We ran r2SCAN+SOC on Ag₄Pt₂GaGe [#187] and found that its atomic volume is 17.5 Å^3/atom.

When NbPd₂Se₃ [#11] is calculated with r2SCAN+rVV10, the atomic volume is 20.9 Å^3/atom.

When Rb₂Tl₂PbO₆ [#12] is calculated with DFT-r2SCAN, the atomic volume is 18.0 Å^3/atom.

When Sn₄GeSi₃ [#8] (+1.6% biaxial strain in the (001) plane) is calculated with DFT-r2SCAN, the atomic volume is 28.0 Å^3/atom.

When K₈LiV₄Mn₃H₂₄ [#221] is calculated with r2SCAN+rVV10, the atomic volume is 11.9 Å^3/atom.

When Cd6SeTe5 [R3] is calculated with DFT-r2SCAN, the atomic volume is 34.1 Å^3/atom.

We ran r2SCAN+D3(BJ)-ATM on NaGeCl₃ [#161] and found that its atomic volume is 28.6 Å^3/atom.

We ran DFT-r2SCAN on ScSn₂ [#180] and found that its atomic volume is 23.5 Å^3/atom.

We ran rVV10 on C₁₄H₉I [#62] (at 3 GPa) and found that its atomic volume is 9.7 Å^3/atom. Experimentally, C14H9I (Pnma) at ambient pressure has a volume of 11.48 Å³/atom (293 K, diffraction).

We ran DFT (LDA) on NbPtGa [#216] and found that its atomic volume is 17.6 Å^3/atom.

When Ti₄NiAg₄ [#139] is calculated with DFT-r2SCAN, the atomic volume is 16.3 Å^3/atom.

When Cs2NaNbBr6 [Fm-3m] is calculated with r2SCAN+rVV10, the atomic volume is 33.0 Å^3/atom.